Computed values

CaRhSb2 (space group R3m) by r²SCAN+rVV10 => average volume per atom 24.3 Å³/atom
Ba₃CrNp₂O₉ (space group Cm, #8) by r²SCAN+U => net magnetization 0.00 μ_B/atom
Ti₆Mn₅Co (space group Immm, #71) by DFT-r2SCAN => elastic constant C11 191 GPa, elastic constant C12 41.4 GPa, elastic constant C13 75.0 GPa, elastic constant C22 184 GPa, elastic constant C23 41.1 GPa, elastic constant C33 164 GPa
RuSi₁₋ₓHfₓ (x = 0.267) (space group Pm3̄m, #221), substitutionally disordered alloy by DFT-r2SCAN => E_f -0.70 eV per atom
MgBeGe2P4 (space group I-4), +2% biaxial strain in the (110) plane, other dimensions held by PBEsol+D3(BJ) => computed direct gap E_g,dir 1.208 eV
Bi₂SnSe₄ (space group R3̄m, #166) by r²SCAN+rVV10 => shear modulus of elasticity 22.5 GPa, Young's modulus E 56.3 GPa, transverse contraction ratio 0.25, mass per unit volume 7.11 g/cc, bulk modulus B 35.0 GPa, universal anisotropic index 1.4
Pr₂(CN₂)₃ (space group C2/m, #12) by DFT-r2SCAN (remark: 4f levels left out) => E_hull 0.0 meV per atom, mass per unit volume 4.18 g/cc
K₂Cd₂PuTe₄ (space group C2/m, #12) by r²SCAN+rVV10 => computed bandgap energy 0.00 eV
RbH (space group Pm3̄m, #221) by DFT-r2SCAN => computed min. direct gap 3.81 eV [experimental value: RbH (Fm-3m): band gap 4.91 eV (powder, optical transmission)]
YScMg₆ (space group P6̄m2, #187) by DFT-r2SCAN => shear modulus of elasticity 21.2 GPa, Young's modulus E 54.7 GPa, transverse contraction ratio 0.29, mass per unit volume 2.42 g/cc, bulk modulus B 43.8 GPa, universal anisotropic index 0.45
RaFe2(PO4)2 (space group P-1) by r²SCAN+U => Bader volume averaged over Ra sites 28.1 Å3, Bader volume averaged over Fe sites 9.1 Å3, Bader volume averaged over P sites 2.8 Å3, Bader volume averaged over O sites 14.4 Å3
Mo₂CrB₂ (space group P4/mbm, #127) by DFT-r2SCAN => rms Fermi velocity 2.73 10⁵ m/s, Drude plasma frequency for E ∥ a 3.26 eV, b-axis plasma energy ħω_p 3.26 eV, Drude plasma frequency for E ∥ c 2.58 eV